Computed values

When CsCaLaBr₆ (space group P312, #149) is calculated with DFT (LDA) (remark: doubtful: it relaxed to a cell whose proportions differ from the given one's by over 8%), the average volume per atom is 38.4 A^3/atom.

We ran DFT-r2SCAN on a neutral missing Ti atom (site 3 of 3) in Ti₅MoZn₄ (space group P4/mmm, #123) (40 atoms/cell) and found that its electronic DOS in a window of about ±0.4 eV centered on the Fermi energy is 0.827 states/eV per atom.

When Sr₂Rh₂Zn₃ (space group C2/m, #12) is calculated with DFT-r2SCAN, the superconducting Tc (mu* = 0.10) is 0.13 K and the superconducting Tc (mu* = 0.16) is 0.00 K.

When the 119Sn Mössbauer spectrum of Ag₄AlSn (space group P4/mmm, #123) is calculated with DFT-r2SCAN, the Sn Mössbauer shift δ (w.r.t. CaSnO₃ or SnO₂) is 2.51 mm/s, the electric quadrupole splitting at the tin nucleus is 0.26 mm/s, the tin electric field gradient (Vzz) is -3.14 ×10²¹ V/m² and the asymmetry parameter η of the Sn EFG tensor is 0.00.

When Na₂CoSe₂ (space group Ibam, #72) (evaluated at temperature T = 300 K) is calculated with DFT-r2SCAN, the frequency below which phonons contribute 50% of κL is 32 1/cm and the frequency below which phonons contribute 90% of κL is 86 1/cm.

When Ni₉GaGe₂ (space group P-3m1, #164) is calculated with DFT-HSE06, the calculated energy gap is 0.00 eV.

When Cs2TlIrBr6 (space group Fm-3m) is calculated with r2SCAN+rVV10 shifted to the HSE06 gap, the refractive index n (λ → ∞) is 2.14, the optical dielectric constant is 4.56, the index of refraction at 589 nm is 2.28, the V-number is 8.7, the direct absorption onset at α = 1 μm⁻¹ is 2.86 eV and the calculated offset of the absorption onset above the band gap is 0.13 eV.

When Ta₄RuCo (space group I422, #97) is calculated with DFT-HSE06, the stiffness matrix element C33 is 401.9 GPa, the stiffness matrix element C44 is 61.50 GPa, the Poisson's ratio νH in the Hill approximation is 0.376, the aggregate compressional wave velocity VP is 4.636 km/s, the transverse sound velocity vt of the polycrystalline aggregate is 2.069 km/s and the Debye temperature from elastic constants is 275.1 K.

We ran DFT-r2SCAN on Cs₂RbRuF₆ (space group Fm-3m, #225) and found that its ΔEf is -2.63 eV per atom.

We ran r2SCAN+U on Cs2Cu3NiF10 (space group P-1) and found that its calculated energy gap is 2.71 eV.

We ran DFT-r2SCAN on LaVO₄ (space group P2₁/c, #14) and found that its theoretical density is 5.04 g/cc, its energy relative to competing phases is 10 meV per atom and its cohesive energy per atom is 6.60 eV per atom.

We ran r2SCAN+U on Ba₂GaWO₆ (space group R-3m, #166) and found that its convex hull distance ΔE_hull is 86 meV per atom and its theoretical density is 7.55 g/cc.

When K2UI2Br4 (space group C2/m) is calculated with r2SCAN+U, the I NQCC (absolute value) is 195 MHz, the highest-frequency I NQR line is 58.2 MHz, the bromine electric field gradient (Vzz) is 6.76 ×10²¹ V/m², the asymmetry parameter η of the Br EFG tensor is 0.16, the Br NQCC (absolute value) is 50.5 MHz and the highest-frequency Br NQR line is 25.4 MHz.

We ran r2SCAN with HSE06's shift on glassy ZTO (Zn:Sn = 70:30) (remark: a learned potential made the glass) and found that its index of refraction at 633 nm is 2.084.

We ran DFT-r2SCAN on La₂Cu₃Zn₅ (space group Ibam, #72) and found that its width of the photon-energy range with hyperbolic dispersion is 0.00 eV and its average interband ε₂ between 800 and 2500 nm is 54.

When NiCoCl₄ (space group P2/m, #10) is calculated with DFT-HSE06, the magnitude of the largest Co magnetic moment within atomic spheres is 2.68 Bohr magnetons, the magnitude of the largest Ni magnetic moment within atomic spheres is 1.68 Bohr magnetons and the magnitude of the largest Cl magnetic moment within atomic spheres is 0.13 Bohr magnetons.

Measurements on NbMn2 (P63/mmc) find a formation enthalpy of -45.2 kJ/mol (at 298 K, by drop calorimetry). When NbMn₂ Laves phase is calculated with r2SCANh, the ΔEf is 0.07 eV per atom.

When CS₁₄ (space group R-3m, #166) is calculated with RS-DDH, the calculated minimum vertical band gap is 4.659 eV.

We ran DFT-r2SCAN on ordered Mg₀.₂₅Cd₀.₂₅Zn₀.₅S (space group I-42m, #121) (evaluated at temperature T = 300 K) and found that its cubic force at classical thermal amplitudes (% of harmonic) is 21, its Γ_4ph as a percentage of Γ_total for heat-carrying phonons is 13 and its Wigner coherence term as a percentage of total κL is 1.

We ran BEEF-vdW on PdAgO₂ (space group Pmmm, #47) (+2% biaxial strain parallel to (001)) and found that its lowest optical-branch frequency at the BZ center (negative for an imaginary mode) is 105.2 1/cm.

When CoMnO3 (R-3) is measured, the saturation magnetisation is 0.161 T (ilmenite, 298 K). We ran DFT-r2SCAN on CoMnO₃ (space group R-3, #148) and found that its highest magnetic moment on any atom is 2.48 Bohr magnetons, its Js is 0.00 T and its energy by which FM order is favored over the best competing order is -108 meV per magnetic atom.

When Hf₅TiS₆ (space group P-62m, #189) is calculated with DFT-r2SCAN, the lowest optical-branch frequency at the BZ center (negative for an imaginary mode) is 128.4 1/cm.

When Si6Ge5S (space group P3m1) (far pair) is calculated with PET-OMat-S (machine-learned potential), the E_int of the pair (< 0 for attraction) is 0.287 eV.

We ran r2SCAN+rVV10 on AgHg₂InTe₄ (space group I-42m, #121) and found that its linear strain along a (%) per 1% increase in volume is 0.34 and its Δc/c (%) per 1% ΔV/V is 0.33.

When the 121Sb Mössbauer spectrum of CuIn₂SbO₆ (space group R3, #146) is calculated with DFT-r2SCAN, the Sb Mössbauer isomer shift with respect to InSb is 6.95 mm/s, the nuclear quadrupole coupling constant of antimony is -1.18 mm/s, the antimony electric field gradient (Vzz) is 2.70 ×10²¹ V/m² and the asymmetry parameter η of the Sb EFG tensor is 0.00.

When a BaTe(100)/WO₃(001) stack is calculated with r2SCAN+rVV10, the interface separation energy is 0.39 J/m², the d_min (film–substrate) is 2.70 Å and the interface dipole is -1.75 eV.

When Ca₃Pt (space group Pnma, #62) is calculated with DFT-r2SCAN, the NN Ca–Pt separation is 2.85 Å.

When GeSi₂As₃ (space group C2/m, #12) is calculated with r2SCAN+rVV10, the ΔEf is -0.10 eV per atom.

When Co₃Ga₃Ge (space group R-3m, #166) is calculated with BLYP, the electronic DOS in a window of about ±0.4 eV centered on the Fermi energy is 0.611 states/eV per atom, the near-EF spin polarization is -7.80 % and the largest local spin magnetic moment μ_spin is 0.371 Bohr magnetons.

When Al₂O₃ (space group P1, #1) is calculated with DFT-r2SCAN, the hole eff. mass (12° from a) is 3.0 m_e, the hole effective mass at 12° from the normal to the ac plane is 14 m_e and the m* of holes at 9° from the normal to (001) is 47 m_e.

We ran DFT-r2SCAN on ordered YIn₁.₅Ga₁.₅ (space group Pmmm, #47) and found that its average volume per atom is 21.9 A^3/atom.

When TaSi₇C₂Ge₆ (space group Imm2, #44) is calculated with DFT-r2SCAN, the lowest optical-branch frequency at the BZ center (negative for an imaginary mode) is -30.95 1/cm.